Simulation summary

| Formula | Space group | System | Theory | Remark | Result | experiment |
|---|---|---|---|---|---|---|
| PrBr3 | P63/m | - | r2SCAN+rVV10 | - | elastic shear modulus 17.8 GPa; elastic modulus (E) 45.7 GPa; Poisson ratio 0.28; D_calc 5.22 g cm⁻³; incompressibility K 33.6 GPa; universal anisotropy index (5G_V/GR + KV/KR − 6) 1.3 | density = 5.28 g/cm³ |
| orthorhombic Pt1 Si1 | Cmcm, #63 | - | DFT (r2SCAN) | - | energy below which phonons contribute half of the electrical resistivity at 77 K 9.2 meV | - |
| rhombohedral Al2 Se4 Zn1 | R-3m, #166 | +3% biaxial strain in the (0001) plane, other dimensions held | HSE06+D3 | - | theoretical E_gap 1.67 eV | unstrained Al2 Se4 Zn1 (I-4): band gap = 3.52 eV (13 K, optical energy gap) |
| monoclinic Ge3 Pd1 Sc3 | C2/m, #12 | (001) slab, 12.3 Å film | HISS | - | work function 3.58 eV | - |
| Ba2GaNbO6 | Fm-3m | at 300 K | DFT (r2SCAN) | - | median mean free path (MFP) of heat-conducting phonons 26 nm; median speed of heat-carrying phonons 3.3 km s⁻¹; median phonon lifetime (heat-carrying modes) 7.7 ps | - |
| monoclinic Br6 Cu2 Pd1 Rb2 | C2/m, #12 | - | r2SCAN+rVV10 | - | E_hull 16 meV per atom; E_coh 3.08 eV atom⁻¹; D_calc 4.72 g cm⁻³ | - |
| orthorhombic B4 Mo1 Ta1 W2 | Pmm2, #25 | - | DFT (r2SCAN) | - | Drude plasma frequency 6.04 eV; square root of the mean-square Fermi velocity 6.76 ×10⁵ m/s; ρ·λ 9.65 ×10⁻¹⁶ Ω m²; lowest free-carrier plasma energy 5.66 eV; maximum plasma energy ħω_p 6.72 eV; resistivity × MFP along the best axis 7.35 ×10⁻¹⁶ Ω m² | - |
| ScWN3 | P21/m | interstitial W | r2SCAN with HSE06 band edges | further charges may be stable | N_unpaired (q = +6) 0.00; N_unpaired (q = +5) 1; N_unpaired (q = +4) 0.00; N_unpaired (q = +3) 1; N_unpaired (q = +2) 0.00 | - |
| tetragonal Al1 La3 Ni1 | P4_2/mnm, #136 | - | DFT (r2SCAN) | - | resistivity × MFP, worst axis 30.7 ×10⁻¹⁶ Ω m²; spin polarization of the current 5 % | - |
| Pd2PtSi | Fmmm | - | DFT (r2SCAN) | - | average imaginary part of the interband relative permittivity (800–2500 nm) 42 | - |
| tetragonal Hf1 Mg1 Mn1 O4 | P4_122, #91 | (210) slab | r2SCAN+U | - | γ_surf 1.49 J/m2 | - |
| NbNi4Rh | F-43m | - | r2SCAN + SOC | - | orbital moment of Nb for a-axis magnetisation -0.003 Bohr magnetons; orbital moment of Ni for a-axis magnetisation 0.019 Bohr magnetons; orbital moment of Rh for a-axis magnetisation 0.046 Bohr magnetons | - |
| CoPt(101) [P4/mmm]/GeS(100) [Pnma] | - | - | r2SCAN+rVV10 | - | d_min (film–substrate) 2.41 Å; interface dipole 0.923 eV | - |
| monoclinic Br2 Ce1 Cl2 | P2/c, #13 | - | r2SCAN+rVV10 | - | E_hull 92 meV per atom; E_coh 3.95 eV atom⁻¹; D_calc 3.74 g cm⁻³ | - |
| K2Zr(PO4)2 | P-3 | - | DFT (r2SCAN) | - | mh (∥ ab) 10 m₀; hole mass parallel to the c-axis 12 m₀ | - |
| NaCe3GeS7 | P63 | - | DFT (r2SCAN) | - | E_hull 2 meV per atom; E_coh 4.95 eV atom⁻¹; D_calc 4.51 g cm⁻³ | density = 4.679 g/cm³ (hexagonal, single crystal, calculated from X-ray cell) |
| tetragonal Ge1 O5 Sr3 | P4/ncc, #130 | nitrogen substitutional on oxygen (N_O), site 16g at 0.08 0.66 0.4 | hybrid DFT (HSE06) | - | trap level Et − Ev (0/+1) 0.53 eV; trap depth Ec − Et (0/+1) 4.10 eV; trap level Et − Ev (-1/0) 1.40 eV; trap depth Ec − Et (-1/0) 3.23 eV | - |
| orthorhombic Ag1 K1 Pa1 Te3 | Cmcm, #63 | - | r2SCAN+rVV10 | - | electron effective mass along a 2.5 m₀; electron effective mass along b 12 m₀; electron effective mass along the c axis 24 m₀ | - |
| orthorhombic Cr1 I1 Se1 | Cmcm, #63 | - | r2SCAN+rVV10 | - | saturation magnetic polarisation Js 0.40 T | - |
| FeNi3 | I4/mmm | - | DFT (r2SCAN) | - | ΔHf -0.10 eV atom⁻¹ | - |
| triclinic C10H10Br8N2Sn | P-1, #2 | - | r2SCAN+rVV10 | - | electron DOS effective mass 2.6 m₀; effective DOS Nc (T = 300 K) 1e+20 per cm³; ΔE to next CB 0.35 eV; hole mass 8.3 m₀; hole DOS mass mdh 8.8 m₀; effective density of states in the valence band at 300 K 6.5e+20 per cm³ | - |
| tetragonal Hf1 Zn4 Zr3 | P4/mmm, #123 | - | WC | - | density of states N(E) averaged over approximately EF ± 0.2 eV 0.273 states/eV per atom | - |
| Y2AtBr2 | C2/m | - | DFT (r2SCAN) | - | r2SCAN Eg w/o SOC 0.73 eV | - |
| trigonal Cs1 H8 Rb3 Zn2 | P-3m1, #164 | - | DFT (r2SCAN) | - | me* in the ab plane 0.84 m₀; electron effective mass along the c axis 0.63 m₀ | - |
| tetragonal N11 Pr3 Si6 | P4bm, #100 | - | DFT (r2SCAN) | 4f levels left out | theoretical Eg of the non-polar reference phase 1.31 eV | - |
| trigonal Ag1 O6 V1 W1 | P-31c, #163 | - | hybrid DFT (HSE06) | - | electronic contribution to the dielectric constant 6.89; refraction index 2.62; double refraction 0.437; sub-bandgap reflectance 0.201; αe 17.2 Å³ per formula unit | - |
| tetragonal La1 Sn1 Te1 | I4/mmm, #139 | - | r2SCAN+rVV10 | - | position of the reflectivity dip 550 nm; reflectivity at the bottom of the spectral dip 29 % | - |
| amorphous La48Hf25Al17Mg10 oxynitride with 29% N | - | - | r2SCAN with HSE06's shift | a learned potential made the glass | theoretical Tauc gap 3.602 eV; index of refraction at 633 nm 2.187 | - |
| Ag3(PO4)2 | P1 | - | hybrid DFT (HSE06) | - | theoretical E_gap 1.41 eV | - |
| tetragonal Mn2 Sc1 Sn2 | I4/mmm, #139 | - | DFT (r2SCAN) | - | Sc 3d orbital occupancy per atom 1.9; normalized first moment of the occupied Sc 3d projected density of states about EF -1.64 eV; Mn 3d orbital occupancy per atom 5.6; normalized first moment of the occupied Mn 3d projected density of states about EF -3.34 eV; Sn 5s orbital occupancy per atom 1.4; normalized first moment of the occupied Sn 5s projected density of states about EF -8.37 eV | - |
| tetragonal Au2 F12 Ra1 | P-4m2, #115 | - | r2SCAN+rVV10 | - | hydrostatic pressure coefficient of the energy gap -119 meV/GPa; theoretical dE_g/d ln V 2.11 eV; theoretical direct-gap volume deformation potential aV 2.11 eV; incompressibility K 17.8 GPa | - |
| rhombohedral Al2 Ba1 O7 Sb2 | R32, #155 | (0001) slab, outermost layer half a layer of Ba, subsurface 3 O, from the bulk band edges | hybrid DFT (HSE06) | - | surface IP 5.41 eV | - |